DFT (r2SCAN) run on half-Heusler LiCdAs (F-43m) finished: density = 5.22 g/cm³, energy above competing phases = -73 meV/atom, cohesive energy = 2.43 eV/atom
DFT (LDA) run on Sr2BN2Br (R-3m, #166), point defect S_Br, 1-in-4 replacement (remark: doubtful: it includes the strain energy of another functional's geometry) finished: substitution energy = 2.31 eV
PBEsol, harmonic run on Pd-Au-Hg compound Pd4Au3Hg (Im-3m, #229) finished: lowest optical phonon at Γ (negative if imaginary) by PBEsol = 23 cm⁻¹, highest phonon at Γ without the LO shift by PBEsol = 188 cm⁻¹, lowest phonon among the waves that double the cell (negative if imaginary) by PBEsol = 11 cm⁻¹, most imaginary phonon (negative, or 0 if there is none) by PBEsol = 0 cm⁻¹, top of the phonon spectrum by PBEsol = 188 cm⁻¹, mean phonon frequency by PBEsol = 118 cm⁻¹
vdW-DF-cx run on BSnN2Cl (I-4m2, #119) (remark: doubtful) finished: hole mass (harmonic mean over directions) = 1.512 m_e
r²SCAN+rVV10 run on Cs3CdBr5 (I4/mcm) finished: volume = 39.0 Å³ per atom; vs lab value: volume = 40.29 Å³/atom (diffraction)
DFT (r2SCAN) run on WMoN2 (tungsten molybdenum nitride) (P-6m2, #187) finished: density = 12.77 g/cm³, mean distance to the nearest neighbour = 2.166 Å, lattice constant a = 2.842 Å, lattice constant c = 11.45 Å, mean distance from the W site to its 6 nearest neighbours = 2.174 Å
PW91 run on YGaN2 (yttrium gallium nitride) (P-4m2, #115) finished: bulk modulus = 122 GPa
r²SCAN+rVV10 run on AgScS2 (P-3m1) finished: static dielectric constant = 22.7
DFT (r2SCAN) run on Ca-La-Bi compound CaLa3Bi2 (Immm, #71) finished: density = 7.03 g/cm³, energy above competing phases = 73 meV/atom, cohesive energy = 3.92 eV/atom, states at Fermi level = 0.95 per eV per atom
DFT-PBEsol run on PbSnSSe (R3m) finished: formation energy = -0.49 eV per atom
r²SCAN+rVV10 run on Be3Ga7AlI16 (beryllium gallium aluminum iodide) (P1, #1) finished: density = 4.47 g/cm³, energy above competing phases = 54 meV/atom, cohesive energy = 2.68 eV/atom
DFT (r2SCAN) run on fluorite-type rhodium dihydride finished: density = 8.58 g/cm³, energy above competing phases = 22 meV/atom, states at Fermi level = 0.24 per eV per atom
DFT-PBEsol run on Ti-Nb-Ru compound TiNbRu2 (P4/mmm, #123) finished: lowest optical phonon at the zone centre (negative if imaginary) = 143.3 cm⁻¹
DFT-PBEsol run on AlB2-type magnesium diboride finished: density of states within about 0.4 eV of the Fermi level = 0.233 states/eV per atom, shear modulus (Hill average) = 121.5 GPa, Young's modulus (Hill average) = 287.9 GPa, elastic constant C11 = 443.4 GPa, elastic constant C12 = 47.14 GPa, elastic constant C13 = 45.10 GPa; vs lab value: shear modulus = 115.6 GPa (polycrystal, 295 K, resonant ultrasound spectroscopy), Young's modulus = 272.5 GPa (ceramic, resonant ultrasound spectroscopy)
DFT (r2SCAN) run on Tl2MnSnTe4 (thallium manganese tin telluride) (I-42m, #121) finished: magnetic moment = 0.00 μB per atom
r²SCAN+rVV10 run on LiAuCl2 (lithium gold chloride) (R-3m, #166) finished: volume = 20.6 Å³ per atom